Simulation summary

[r²SCAN] IrRu5 (P-62m, hexagonal), (10-10) facet, 12.1 Å thin film: electronic density of states near the Fermi level (within about 0.2 eV) = 1.268 states/eV per atom
[r2SCAN shifted to the HSE06 gap] MgSrP2O7 (P21/c, monoclinic): E_onset (direct absorption, α = 1/μm) = 8.10 eV, calculated absorption onset relative to the band gap = 0.71 eV, E_onset (direct absorption, α = 10/μm) = 9.07 eV, direct absorption coefficient at 589 nm = 0.00 per μm, maximum theoretical PV efficiency for a 0.5-micrometer-thick absorber (direct absorption only) = 0.0 %
[r²SCAN] SnIn3Ba3 (C2/m, monoclinic): electric field gradient Vzz at Sn = 8.10 ×10²¹ V/m², electric field gradient asymmetry η at the tin nucleus = 0.19
[HSE] TcCs2Cl4F2 (C2/m, monoclinic): calculated E_gap = 3.3 eV
[r²SCAN] Sn4Cu8Ca3 (P63mc, hexagonal), tin 3d core state, reference: white tin, in space group 141: binding energy relative to the Fermi level = 484.59 eV, XPS binding energy shift = -0.31 eV, initial-state contribution to the binding energy shift = -0.41 eV, final-state screening contribution to the chemical shift = 0.10 eV
[PET-OMat-S (machine-learned potential)] FeB-type MnB (Pnma), -1% biaxial strain in the (100) plane: lowest optical phonon frequency at Γ (imaginary shown as negative) = 223.9 cm-1
[HSE] NaCdSb (Pnma): calculated smallest valence-to-conduction band separation at the same k-point = 0.61 eV
[r²SCAN] CoCeSiH (P4/nmm, tetragonal): magnetic moment per atom = 0.0 μB/atom
[sX-LDA] CdZn3S4 (Pmm2): calculated E_gap = 2.5 eV [experiment: Cd0.25Zn0.75S (alloy, P63mc): band gap = 3.2 eV (film, optical absorption)]
[r²SCAN] aragonite-type SrCO3: enthalpy of formation = -2.5 eV/atom [experiment: formation enthalpy = -291.4 kcal/mol (strontianite)]
[LDA] VHfBr6 (P-31m, trigonal), 120° spin spiral: magnetic moment per atom = 0.0 μB/atom
[GGA-PBEsol] MgBa4Te5 (R-3m, rhombohedral): isotropically averaged refractive index n(λ → ∞) = 2.630
[DD-r2SCANH with spin-orbit coupling] BeZn2O3 (Cc, monoclinic): calculated E_gap = 5.0 eV
[r2SCAN+U] SrCaCoP2O8 (P-1, triclinic): site magnetic moment (max.) = 2.58 μB, magnetization = 0.00 T, energy of the lowest non-ferromagnetic order relative to the ferromagnetic state = -2 meV per magnetic atom
[HSE] Be3Zn3P4 (Pmm2): calculated E_gap = 1.3 eV
[r²SCAN] PtPd5As (P4/mmm, tetragonal): reflectance (λ = 450 nm) = 55 %, reflectance (λ = 550 nm) = 57 %, reflectance (λ = 633 nm) = 60 %, reflectance (λ = 650 nm) = 61 %